Computed values

[r²SCAN] Y3Rh2AuZn3 (space group P-62m): wavelength at the reflectance minimum = 530 nm, reflectance at the dip minimum = 51 %
[r2SCAN+U+rVV10] KMgVBr6 (space group C2/c): m_e* along a = 4.4 m_0, m_e* along b = 8.1 m_0
[r2SCAN+U] CrV2O6 (space group P-1): principal component of the electric field gradient at the chromium site = 2.90 ×10²¹ V/m², EFG asymmetry parameter η at the Cr site = 0.90, absolute value of the nuclear quadrupole coupling constant of chromium = 10.5 MHz, Cr NQR frequency ν_NQR (highest line) = 5.92 MHz
[r2SCAN+rVV10] Bi4(P2Se6)3 (space group P-1): average partial charge on bismuth by Bader partitioning = 1.19 e, average partial charge on phosphorus by Bader partitioning = 0.40 e, average partial charge on selenium by Bader partitioning = -0.40 e
[HSE06] RbPaWO6 (space group Imma): calculated E_g = 3.37 eV
[r2SCAN+rVV10 with HSE06 band edges] monoclinic Ga2O3 (100)/MgO (100) interface: VBO (Ga2O3 − MgO) = -0.527 eV, CBO (Ga2O3 − MgO) = -3.05 eV
[r2SCAN with HSE06 band edges] cristobalite-type boron arsenate, H interstitial defect (H(i)), optimal growth conditions for forming the defect: defect formation energy of the +1 charge state for E_F at the valence band edge = -2.31 eV, defect formation energy of the 0 charge state for E_F at the valence band edge = 1.99 eV, defect formation energy of the -1 charge state for E_F at the valence band edge = 6.34 eV
[r²SCAN] ZrVC2 (space group R-3m): calculated E_g = 0.00 eV
[r²SCAN] ZnNb3S6 (space group P6322): modulus of elasticity in shear = 46 GPa, Young's modulus = 117 GPa
[r2SCAN+U] LaMn3Ga4O12 (space group Im-3): nearest-neighbour Mn–O distance = 1.93 Å, nearest-neighbour Ga–O distance = 1.98 Å, nearest-neighbour La–O distance = 2.64 Å
[rVV10] GdAl2 (space group Fd-3m): stiffness matrix element C33 = 167 GPa, stiffness matrix element C44 = 59.9 GPa, stiffness matrix element C66 = 59.9 GPa [observed: C44 64.61 GPa (4 K, measured elastic constants)]
[PBEsol+DMFT] NdRh6Ge4 (space group P-6m2): maximum long-time d-shell magnetic moment in the paramagnetic phase = 0.038 Bohr magnetons, maximum short-time (τ = 0) d-shell moment = 1.197 Bohr magnetons, quasiparticle mass renormalisation = 1.103
[r²SCAN] OsAl2 (space group I4/mmm): formation enthalpy = -0.63 eV per atom
[r2SCAN+rVV10] LaPd2Ga3 (space group P6/mmm): bulk modulus B = 118 GPa
[r2SCAN+rVV10] C26H18N4Ni (space group Cmc2_1) (remark: doubtful): effective mass of electrons = 2.10 m_0
[r2SCAN+rVV10] SrCa2Zn2Si2 (space group R-3m): mean Sr Bader volume = 19.7 Å³, mean Ca Bader volume = 28.4 Å³, mean Zn Bader volume = 22.2 Å³, mean Si Bader volume = 30.6 Å³
[r2SCAN + spin-orbit coupling] Fe5CoGa2 (space group Pbam): local orbital moment on Co for spin quantisation along the a axis = 0.071 Bohr magnetons, m_orb(Co) for M ∥ b = 0.070 Bohr magnetons
[PBEsol] Zn3MoO6 (space group R3), (0001) in-plane biaxial strain of +2%, no out-of-plane cell relaxation: lowest ω_opt(Γ) (< 0 if imaginary) = 55.00 cm⁻¹, relative permittivity ε_r (electronic contribution, averaged over directions) = 5.754, polarization-averaged long-wavelength refractive index = 2.399, signed birefringence (n_ε − n_ω) = -0.190
[r²SCAN] CuSnSbS4 (space group Imma): 3d-projected electron count per Cu site in the occupied bands = 9.7, barycentre of the filled part of the Cu 3d band referenced to the Fermi energy = -2.24 eV, 5s-projected electron count per Sn site in the occupied bands = 1.3, barycentre of the filled part of the Sn 5s band referenced to the Fermi energy = -8.55 eV, 5p-projected electron count per Sn site in the occupied bands = 1.9, 5s-projected electron count per Sb site in the occupied bands = 1.9
[r²SCAN] Zr2Pt2Zn (space group P4/mbm): PDOS(E_F) of zirconium 4d orbitals per eV per atom of Zr = 0.96, PDOS(E_F) of platinum 5d orbitals per eV per atom of Pt = 0.16, PDOS(E_F) of zinc 3d orbitals per eV per atom of Zn = 0.010
[r2SCAN + spin-orbit coupling] Sr5Si2N6 (space group C2/c), electrons: thermoelectric power (TEP) at 900 K with doping of 1e+18 per cubic centimetre = -527 μV/K, thermoelectric power (TEP) at 900 K with doping of 1e+19 per cubic centimetre = -330 μV/K, thermoelectric power (TEP) at 900 K with doping of 1e+20 per cubic centimetre = -148 μV/K
[r2SCAN + spin-orbit coupling] Sn(PF6)F (space group P1), holes (remark: The holes are so heavy that they may hop rather than move in bands, which the calculation assumes): thermoelectric power (TEP) at 600 K with doping of 1e+18 per cubic centimetre = 768 μV/K, thermoelectric power (TEP) at 600 K with doping of 1e+19 per cubic centimetre = 570 μV/K, thermoelectric power (TEP) at 600 K with doping of 1e+20 per cubic centimetre = 372 μV/K, thermoelectric power (TEP) at 600 K with doping of 1e+21 per cubic centimetre = 174 μV/K
[HSE06] CrWO4 (space group C2/m): formation enthalpy = -2.19 eV per atom
[HSE06] BaCr2Nb2O11 (space group C2): maximum absolute site-projected moment within Cr spheres = 0.74 Bohr magnetons